We ran DFT (r2SCAN) on GaLaOSe2 [Pca21] and found that its ε(0) is 15.7.

We ran DFT (r2SCAN) on AlZnLa4 [C2/m] and found that its single-crystal elastic constant C11 is 52.1 GPa, its single-crystal elastic constant C12 is 27.1 GPa, its single-crystal elastic constant C13 is 21.1 GPa, its single-crystal elastic constant C22 is 61.1 GPa, its single-crystal elastic constant C23 is 28.1 GPa and its single-crystal elastic constant C33 is 67.1 GPa.

We ran r2SCAN+D3(BJ)-ATM on CaLi2Br4 [C2/m] and found that its reciprocal of the direction-averaged inverse hole effective mass is 1.092 m_0.

When 6H-perovskite Os2ZnBa3O9 is calculated with DFT (r2SCAN), the V_zz at the Zn nucleus is 0.75 ×10²¹ V/m², the Zn-site field-gradient asymmetry parameter is 0.61, the magnitude of C_Q(Zn) is 2.21 MHz and the highest Zn NQR frequency is 0.624 MHz.

We ran DFT (r2SCAN) on V3Si2O8 (120) [Cmce] (remark: may be polar) and found that its surface energy σ is 1.58 J m-2.

When ZnHg2S3 (100) [Cmc21] (HgS termination above ZnS) is calculated with DFT (r2SCAN), the change in distance of the outermost S atoms from the slab midplane on relaxation is 0.12 angstrom and the change in distance of the outermost Hg atoms from the slab midplane on relaxation is -0.46 angstrom.

When the (10-10) surface of Rh3Sn [P63/mmc] (9.6 Å film) is calculated with DFT (LDA), the electronic density of states near the Fermi level (within about 0.2 eV) is 0.969 states/eV per atom.

We ran DFT (PBEsol) on ScHfMo4 [F-43m] and found that its ν_VRH is 0.351, its polycrystalline longitudinal elastic wave velocity v_l is 5.373 km s⁻¹, its v_t (polycrystal) is 2.577 km s⁻¹ and its θ_D from the mean sound velocity is 331.9 K.

We ran DFT (r2SCAN) on YbBO3 [R-3c] (at 600 K) and found that its Λ_median of heat-carrying phonons is 11 nm, its median group velocity of heat-carrying phonons is 2.6 km s⁻¹ and its median lifetime of heat-carrying phonons is 3.3 ps.

When Th4GeAsTe2 [P2/m] is calculated with r2SCAN+rVV10, the N(E_F) is 0.70 per eV per atom.

When Ca6HfO8 [Fm-3m] is calculated with an optimally tuned hybrid with spin-orbit coupling, the computed VBM–CBM gap is 7.02 eV.

When Nb (Im-3m) is measured, the plasma energy is 7.91 eV (from infrared Drude fit, optical) and the product of resistivity and mean free path is 3.72 10⁻¹⁶ Ω m² (the material constant of Mayadas et al.). When Nb [Fddd] is calculated with DFT (r2SCAN), the ω_p is 7.75 eV, the Fermi velocity v_F (rms) is 6.29 ×10⁵ m/s, the product of resistivity and mean free path is 5.40 ×10⁻¹⁶ Ω m², the lowest Drude plasma frequency is 7.01 eV, the highest plasma frequency ω_p in any direction is 8.79 eV and the ρ × λ (best axis) is 4.37 ×10⁻¹⁶ Ω m².

When Ag2Y [Imma] is calculated with DFT (r2SCAN), the V_zz at the Y nucleus is -0.38 ×10²¹ V/m², the Y-site field-gradient asymmetry parameter is 0.47, the V_zz at the Ag nucleus is 8.85 ×10²¹ V/m² and the Ag-site field-gradient asymmetry parameter is 0.29.

We ran DFT (r2SCAN) on Ti4InN [Cmcm] and found that its magnitude of C_Q(N) is 1.01 MHz and its highest N NQR frequency is 0.776 MHz.

We ran DFT (r2SCAN) on In3Co2La9 [P-3m1] and found that its V_zz at the Co nucleus is -0.22 ×10²¹ V/m², its Co-site field-gradient asymmetry parameter is 0.00, its magnitude of C_Q(Co) is 2.19 MHz and its highest Co NQR frequency is 0.470 MHz.

When Sr on the K site in MgK2H4 [I4/mmm] (chemical potentials set by the host's decomposition products) is calculated with r2SCAN with HSE06 band edges, the defect formation energy E^f for a mid-gap Fermi level is -0.58 eV.